When conduction-band electrons in MgCaBaSb₂ (Cmc2₁, no. 36) is calculated with r2SCAN+SOC (remark: The undoped crystal's own electrons and holes change the coefficient by 10 μV/K or more up to 10¹⁸ per cm³ at 600 K and up to 10¹⁹ at 900 K, and the second set's often at heavier doping and lower temperature too. Those values hang on the gap, and on giving electrons and holes the same relaxation time. r2SCAN usually makes a gap too narrow. HSE06 gives these bands a gap of 0.63 eV), the (S²σ/τ)_max at T = 600 K subject to abs(S) ≥ 100 μV/K is 9.6 ×10¹⁰ W/(m K² s) and the (S²σ/τ)_max at T = 900 K subject to abs(S) ≥ 100 μV/K is 19 ×10¹⁰ W/(m K² s).
We ran r2SCAN+U on SnVO4 (Cmmm) and found that its Curie temperature TC is 22 K, its magnetic transition temperature from mean-field theory (MFT) is 62 K, its paramagnetic Curie–Weiss temperature is 62 K, its total magnon bandwidth W_mag is 72 meV, its spin wave stiffness D is 31 meV Å² and its exchange constant A is 0.19 pJ/m.
We ran HSE06 hybrid DFT on Cs2CuBr4 (Pnma) and found that its maximum absolute local magnetic moment on Cu (atomic-sphere integration) is 0.60 μB.
When MoOF (P3m1) is calculated with r2SCAN+U+rVV10 and HSE06, the maximum polar-mode LO frequency ωLO is 648 cm^-1.
When MoBa₃O₆ (P2₁/c, no. 14) is calculated with r2SCAN meta-GGA, the ΔE(VB1–VB2) is 0.00 eV.
We ran r2SCAN meta-GGA on AgPt₉Mn₂ (P4/mmm, no. 123) and found that its N(EF) is 0.82 per eV per atom.
We ran r2SCAN meta-GGA on filled skutterudite Os₄PrSb₁₂ (remark: 4f levels left out) and found that its calculated band gap Eg is 0.0 eV. As measured, Os4PrSb12 (Im-3) has a band gap of 0 eV (a metal, no gap).
When Ir₂NiSr₂ (Immm, no. 71) is calculated with r2SCAN meta-GGA, the abs. cross section per particle volume (small sphere in water, 400–700 nm) is 15 μm²/μm³ and the abs. cross section per particle volume (small sphere in water, 700–1350 nm) is 5.6 μm²/μm³.
We ran r2SCAN meta-GGA on La2MgAl (Imm2) and found that its magnesium electric field gradient (Vzz) is 0.49 ×10²¹ V/m², its EFG asymmetry (Mg) is 0.42, its magnitude of CQ(Mg) is 2.36 MHz, its highest nuclear quadrupole resonance frequency of magnesium is 0.686 MHz, its aluminum electric field gradient (Vzz) is -1.44 ×10²¹ V/m² and its EFG asymmetry (Al) is 0.75.
We ran r2SCAN meta-GGA on BaZnSi3O8 (P-1) (at 300 K) and found that its frequency at 50% cumulative lattice thermal conductivity for 100 nm grains is 57 cm^-1 and its frequency at 90% cumulative lattice thermal conductivity for 100 nm grains is 353 cm^-1.
When MgP₂ (P4₃2₁2, no. 96) is calculated with r2SCAN shifted to the HSE06 gap, the calculated absorption threshold measured from the band-gap energy is 0.19 eV, the lowest photon energy with direct absorption coefficient α_dir ≥ 10 μm⁻¹ is 3.06 eV, the absorption coefficient at 589 nm from direct transitions is 0.00 per μm and the theoretical maximum power conversion efficiency of a 0.5 μm thick solar cell from direct absorption is 14.9 %.
We ran r2SCAN+rVV10 on La2FeC (Immm) and found that its modulus of rigidity is 21.0 GPa, its Young modulus is 54.5 GPa, its Poisson's ratio is 0.30, its crystal density is 5.65 g/cc, its bulk modulus B is 39.7 GPa and its Ranganathan–Ostoja-Starzewski anisotropy index is 4.6.
When a Li substitutional on Zn in kesterite-type CZTSe is calculated with HSE06 hybrid DFT, the (0/1-) CTL above the VBM is 0.03 eV and the (0/1-) CTL below the CBM is 0.96 eV.
We ran HSE06 hybrid DFT on LTO NiNd₂O₄ (remark: 4f levels left out) and found that its calculated band gap Eg is 3.7 eV.
When Ni₂La₅As (P2₁/m, no. 11) (NM calculation) is calculated with r2SCAN meta-GGA, the crystal density is 6.84 g/cc, the crystal binding energy relative to isolated atoms is 4.54 eV/atom and the total density of states (TDOS) at EF is 0.95 per eV per atom.
We ran r2SCAN meta-GGA on B on C's site next to interstitial H in 3C-SiC (F-43m) and found that its (1+/0) CTL above the VBM is -0.12 eV.
When V₂CaO₄ (P2₁/m, no. 11) is calculated with HSE06 hybrid DFT, the ion-clamped dielectric constant is 4.17, the refractive index n is 2.04, the birefringence is 0.342, the reflectance R (hν < Eg) is 0.117 and the αe is 10.3 Å³ per formula unit.
We ran r2SCAN meta-GGA on GaSnIrS2 (Cm) and found that its K0 is 103 GPa.
When Rb₅CmO₄ (Pmmn, no. 59) is calculated with r2SCAN+rVV10, the convex hull distance ΔE_hull is 0.0 meV/atom, the crystal binding energy relative to isolated atoms is 3.75 eV/atom, the crystal density is 4.90 g/cc, the total moment μ_tot is 0.00 μB per formula unit and the ΔEf with SOC is -1.789 eV/atom.
When Cr4SiSe8 (F-43m) is calculated with r2SCAN meta-GGA, the vibrational free energy at 50 K is 34 meV/atom, the vibrational free energy at 100 K is 31 meV/atom, the vibrational free energy at 200 K is 14 meV/atom, the vibrational free energy at 298 K is -14 meV/atom, the vibrational free energy at 600 K is -141 meV/atom and the vibrational free energy at 1000 K is -369 meV/atom.
When the (110) surface plane of Cu₈Fe (I4/mmm, no. 139) (10.7 Å thick film) is calculated with EAM (force field) (remark: not the ground state), the surface energy σ is 1.5 J m⁻².
We ran r2SCAN with HSE06 band edges on Ir3Co on amorphous Al2O3 (remark: a learned potential made the glass; doubtful) and found that its p-SBH is 3.35 eV.
We ran HSE06 hybrid DFT on the (001) surface of Ca8Mg2Rh (C2/m) (13.4 Å film) and found that its average DOS within approximately ±0.2 eV of the Fermi level is 0.746 states/eV per atom.
When the (110) surface of Ca3SnS4 (P4/mmm) (ending in Ca3SnS4 over Ca3SnS4, from the bulk band edges) is calculated with r2SCAN meta-GGA, the surface ionization potential is 3.2 eV.